First-principles data

[DFT (r2SCAN)] Ag3CuF6 (silver copper fluoride) in P2_1/c: bulk modulus = 77 GPa
[r²SCAN+U] neodymium ferrite in Pnma: bulk modulus = 184 GPa
[DFT (r2SCAN)] SmFeN in R-3m: bulk modulus = 155 GPa
[DFT (r2SCAN)] intermetallic Y3IrGa3 in C2/m: bulk modulus = 86 GPa
[CHGNet 0.3.0 (machine-learned potential)] tungsten mononitride in Pnma: bulk modulus = 320 GPa; vs experiment: WN (P-6m2): bulk modulus = 342 GPa (powder, hydrostatic volume compression)
[DFT (r2SCAN)] RuRh7 in Fm-3m: bulk modulus = 290 GPa
[DFT (r2SCAN)] LiCuO (lithium copper oxide) in I4/mmm: bulk modulus = 80 GPa
[DFT (PBEsol)] AgCuCl6 in P312: bulk modulus = 41 GPa
[DFT (r2SCAN)] ScTaC2 (scandium tantalum carbide) in R-3m: bulk modulus = 244 GPa
[PET-OMat-S (machine-learned potential)] La3AlS (lanthanum aluminum sulfide) in Pm-3m: bulk modulus = 50 GPa
[DFT (r2SCAN)] InV3O9 (indium vanadium oxide) in C2/c: bulk modulus = 33 GPa
[DFT (r2SCAN)] LiMg in Fd-3m: bulk modulus = 25 GPa
[r²SCAN+rVV10] Y3Ag4ScS8 (yttrium silver scandium sulfide) in R-3m: bulk modulus = 76 GPa
[r²SCAN+U] Ba2AlV2F11 (barium aluminum vanadium fluoride) in P3_2: bulk modulus = 58 GPa
[DFT (PBEsol)] intermetallic MgZr2Sn in P4/mmm: bulk modulus = 94 GPa
[DFT (r2SCAN)] Sb2O2(Se2O5)(SeO3)2 in Pc: bulk modulus = 47 GPa
[DFT (r2SCAN)] KBi2CuS4 (potassium bismuth copper sulfide) in Cmc2_1: bulk modulus = 30 GPa
[DFT (r2SCAN)] BaCu(PO4)Cl in P2_12_12_1: bulk modulus = 62 GPa
[PET-OMat-S (machine-learned potential)] MnGe4S5 in I4 (remark: not the ground state): bulk modulus = 33 GPa
[DFT (r2SCAN)] TiWFe4Al2 in P4/mmm: bulk modulus = 237 GPa
[DFT (r2SCAN)] TiNbSn4 in I4/mcm: bulk modulus = 94 GPa
[DFT (r2SCAN)] intermetallic AgCu2Al4 in R-3m: bulk modulus = 90 GPa
[r²SCAN+U] LaMn3Fe4O12 in Im-3: bulk modulus = 204 GPa
[DFT (r2SCAN)] Y4Cu2S (yttrium copper sulfide) in C2/m: bulk modulus = 69 GPa
[DFT (r2SCAN)] intermetallic Sr4Ca3Ag2 in C2/m: bulk modulus = 18 GPa
[rVV10] Zr2TaSe4Te2 in P3m1: bulk modulus = 35 GPa
[r²SCAN+rVV10] Sc2Te2Se in R-3m: bulk modulus = 33 GPa
[r²SCAN+U] BaFeCr2O8 (barium iron chromium oxide) in C2/m: bulk modulus = 46 GPa
[DFT (PBEsol)] intermetallic V3W3Cr2 in Immm: bulk modulus = 266 GPa
[DFT (r2SCAN)] YMnSi (yttrium manganese silicide) in P4/nmm: bulk modulus = 86 GPa
[DFT (r2SCAN)] Na2Ga2GeS6 in Fdd2: bulk modulus = 29 GPa
[DFT (r2SCAN)] intermetallic CoNiPt2 in P4/mmm: bulk modulus = 226 GPa